DFT results

At the AM05 level, RuBC (P21/m) (2 + 2 superlattice) (remark: doubtful: it includes the strain energy of another functional's geometry) shows a formation energy of 0.31 eV per atom.
According to r2SCAN, AgHfF6 (C2/m) has a formation energy of -2.97 eV per atom.
According to r2SCAN, KGaH2 (Cmcm) has a formation energy of -0.31 eV per atom.
According to r2SCAN, gamma-Ca2SiO4 (Pnma) has a formation energy of -3.33 eV per atom. Experiment gives Ca2SiO4 (Pnma) a formation enthalpy of -2316.2 kJ/mol (olivine, 298.15 K).
According to r2SCAN, BaIr8P4 (I4/m) has a formation energy of -0.58 eV per atom.
According to r2SCAN, Ca3CdS4 (Pm-3m) has a formation energy of -2.01 eV per atom.
According to r2SCAN, Rh3In2Sb (Cmcm) has a formation energy of -0.41 eV per atom.
According to MS1, ErRhIn5 (P4/mmm) (remark: doubtful: it includes the strain energy of another functional's geometry) has a formation energy of -0.50 eV per atom.
According to r2SCAN+rVV10, Ba6Pb2NF (Fm-3m) has a formation energy of -1.32 eV per atom.
According to HSE06, LuCuSi (P6_3/mmc) (remark: doubtful: it includes the strain energy of another functional's geometry) has a formation energy of -0.68 eV per atom.
At the r2SCAN+U+rVV10 level, RbSrMnI5 (C2/c) shows a formation energy of -1.43 eV per atom.
At the r2SCAN level, NiRh2 (Immm) shows a formation energy of 0.04 eV per atom.
At the r2SCAN+rVV10 level, Cd2Sn2As3P (C2) shows a formation energy of -0.17 eV per atom.
According to r2SCAN, SrPt2O4 (I4_1/a) has a formation energy of -1.41 eV per atom.
At the r2SCAN level, La3RuIn (Pnma) shows a formation energy of -0.43 eV per atom.
According to HSE06, zincblende CdS has a formation energy of -0.77 eV per atom. Experimentally, it has a formation enthalpy of -147.6 kJ/mol (powder, 298 K, oxide melt drop solution calorimetry).
According to HSE06, Pt4NiCd (P4/mmm) (remark: doubtful: it includes the strain energy of another functional's geometry) has a formation energy of -0.28 eV per atom.
According to HSE06, BaSrBiSbO6 (R3) has a formation energy of -2.03 eV per atom.
According to r2SCAN, Y8RhZn2 (C2/m) has a formation energy of -0.28 eV per atom.
At the r2SCAN level, YMg2Pt3 (P4/mmm) shows a formation energy of -0.99 eV per atom.
According to rVV10, InAl3STe5 (Cm) has a formation energy of -0.45 eV per atom.
At the r2SCAN+rVV10 level, Cs2GeCl6 (Fm-3m) shows a formation energy of -1.74 eV per atom. In the lab, it shows a formation enthalpy of -1451 kJ/mol (single crystal, 298 K).
According to LDA, Ru6Rh6CuNi3 (Fmm2) (remark: doubtful: it includes the strain energy of another functional's geometry) has a formation energy of 0.10 eV per atom.
According to r2SCAN+rVV10, Sr2AgUS5 (Cmc2_1) has a formation energy of -1.74 eV per atom.
According to r2SCAN+U+rVV10, MnBr3 (P-1) has a formation energy of -0.88 eV per atom.
According to r2SCAN, BaSrBiAlO6 (I-4) has a formation energy of -2.45 eV per atom.
At the r2SCAN level, PdPt2Zn (P2_1/m) shows a formation energy of -0.34 eV per atom.
According to r2SCAN+rVV10, RbCdBrCl2 (P4/mmm) has a formation energy of -1.67 eV per atom.
At the r2SCAN level, SrAgPdF6 (P-31c) shows a formation energy of -2.27 eV per atom.
According to PBEsol, Sc2RuSn (P4/mmm) has a formation energy of -0.64 eV per atom.
At the PBE0 level, LiIO3 (P6_3) shows a formation energy of -0.88 eV per atom. As measured, it has a formation enthalpy of -120.31 kcal/mol (298 K).
At the r2SCAN+rVV10 level, MgS (F-43m) shows a formation energy of -1.65 eV per atom. Experiment gives MgS (Fm-3m) a formation enthalpy of -351.6 kJ/mol (298 K).